At the r2SCAN meta-GGA level, Sc substituting for Hf in monoclinic HfO2 (P21/c) (1 in 8) shows a lattice constant a of 5.138 Å, a lattice constant b of 5.144 Å, a lattice constant c of 5.263 Å, a mean distance from the doped site to its 7 nearest neighbours of 2.177 Å and a change in volume per atom of 0.344 %.
At the r2SCAN+U level, CsCoF4 (P4/mbm) shows a calculated least direct gap of 2.67 eV.
At the r2SCAN meta-GGA level, Na₃Ga₅S₆ (C2/m) (remark: without LO-TO splitting) shows a highest zone-center phonon frequency of 364 cm-1.
According to revPBE, AlGaP2 (P-4m2) (1 + 1 superlattice) has a volume of 21 Å³/atom.
According to r2SCAN meta-GGA, Na₂InBi (P4/mmm) has a density of 5.68 g/cm³, a cohesive energy of 2.01 eV/atom and a states at Fermi level of 0.32 per eV per atom.
At the GGA-PBEsol level, ordered InAs₀.₈Sb₀.₂ (I4̄m2) shows a lattice constant a of 4.374 Å, a lattice constant c of 30.75 Å, a density of 5.620 g/cm³, a mean distance to the nearest neighbour of 2.661 Å, a shortest distance from Sb to its first shell of neighbours of 2.777 Å and a longest distance from Sb to its first shell of neighbours of 2.777 Å.
At the GW (G₀W₀@PBE) level, w-BN (P6₃mc) (shear strain of +4.5% between the [11̄00] and [0001] directions) shows a calculated smallest direct gap of 10.17 eV. Experiment gives BN (hexagonal (layered), P63/mmc) a smallest direct gap of 6.42 eV (film, 300 K, photocurrent excitation spectroscopy).
At the r2SCAN+U level, Mn2FeO3 (Immm) shows a largest atomic moment of 4.22 μB, a magnetisation of 0.00 T and a lead of parallel spins over the best other order of -62 meV per magnetic atom.
At the HSE06+D3 level, LaYCCl₂ (P3m1) shows a net magnetic moment of 0.0 μB/atom.
According to isotropic Eliashberg theory in PBEsol, Tc₂Os (P6₃/mmc) has a superconducting temperature by isotropic Eliashberg theory of 4.7 K.
According to r2SCAN+rVV10, SnAs2S (Pmn21) has a volume of 24 Å³/atom.
At the r2SCAN+rVV10 level, K4BeP2 (C2/m) shows a calculated band gap of 1.6 eV.
At the GGA-PBEsol level, Sc₂MgO₄ (R3m) (under 10 GPa pressure) shows a static dielectric constant of 17.
According to GGA-PBEsol, CaLu₂BiPo₂ (P3̄m1) has a phonon-limited resistivity at 300 K of 31 μΩ cm.
According to GGA-PBE, tetragonal CsAuI₃ has a density of 5.27 g/cm³, an energy above competing phases of -36 meV/atom and a cohesive energy of 2.27 eV/atom.
According to r2SCAN meta-GGA, SrSiN₂ (R3̄m) has a mean electron effective mass of 0.42 m_e.
At the GGA-PBEsol level, HfPd₂Si₂ (I4/mmm) shows a volume of 15 Å³/atom.
At the r2SCAN meta-GGA level, Na2CdPb (F-43m) shows a volume of 25 Å³/atom. In the lab, it shows a volume of 25.22 Å³/atom (diffraction).
According to r2SCAN meta-GGA, ZrIrH7 (C2/m) has a net magnetic moment of 0.0 μB/atom.
According to MACE-MPA-0 (machine-learned potential), RbN₂ (I4/mmm) has a lowest optical phonon at the zone centre (negative if imaginary) of 126.8 cm⁻¹.
At the DFT-LDA level, the (100) surface of Fe3PtNi2 (Cmmm) (5.5 Å film) shows a work function of 4.7 eV.
At the GGA-PBE level, Au shows an elastic constant C11 of 156.8 GPa, an elastic constant C12 of 134.4 GPa, an elastic constant C44 of 39.09 GPa, a Poisson's ratio (Hill average) of 0.421, a longitudinal speed of sound in a polycrystal of 3.108 km/s and a transverse speed of sound in a polycrystal of 1.149 km/s. Experimentally, it has a C11 of 192.9 GPa (single crystal), a C12 of 157 GPa (single crystal, 298 K, adiabatic), a C44 of 42 GPa (cubic, single crystal, 296.5 K), a Poisson's ratio of 0.42 (hard drawn), a longitudinal speed of sound of 3.24 km/s (polycrystal, 295 K) and a transverse speed of sound of 1220 m/s.
At the AM05 level, Mo2CGe (P63/mmc) (on the lattice of Ti2CGe) shows a density of states within about 0.2 eV of the Fermi level of 0.561 states/eV per atom.
At the GGA-PBE level, KBa2Au3 (P-3m1) shows a volume of 32 Å³/atom.
At the HSE06 hybrid DFT level, Ba2CuO2Br (R-3m) shows a calculated least direct gap of 3.82 eV.
At the r2SCAN+U level, NiVO₃ (Cmcm) shows a net magnetic moment of 0.0 μB/atom.
According to HSE06 hybrid DFT, Sn₂GeBr₆ (R3̄m) has a calculated least direct gap of 2.47 eV.
At the r2SCAN meta-GGA level, Rb₂HfZr₃O₉ (R3m) shows a density of 5.50 g/cm³, an energy above competing phases of 45 meV/atom and a cohesive energy of 6.66 eV/atom.
At the PBE0@PBE level, BaSnO₃ (R3̄c) shows a calculated band gap of 3.3 eV. Experimentally, BaSnO3 (perovskite, Pm-3m) has a band gap of 3.1 eV.
At the r2SCAN meta-GGA level, LuUO4 (P4/mmm) shows a density of 10.72 g/cm³, a cohesive energy of 7.26 eV/atom and a states at Fermi level of 0.16 per eV per atom.
At the r2SCAN meta-GGA level, NaSi₂H (P3m1) shows a net magnetic moment of 0.0 μB/atom.
According to PET-OMAD-S (machine-learned potential), BaAgSF (P4/nmm) has an elastic constant C44 of 33.45 GPa, a Poisson's ratio (Hill average) of 0.288, a longitudinal speed of sound in a polycrystal of 3.929 km/s, a transverse speed of sound in a polycrystal of 2.143 km/s and an elastic Debye temperature of 261.1 K.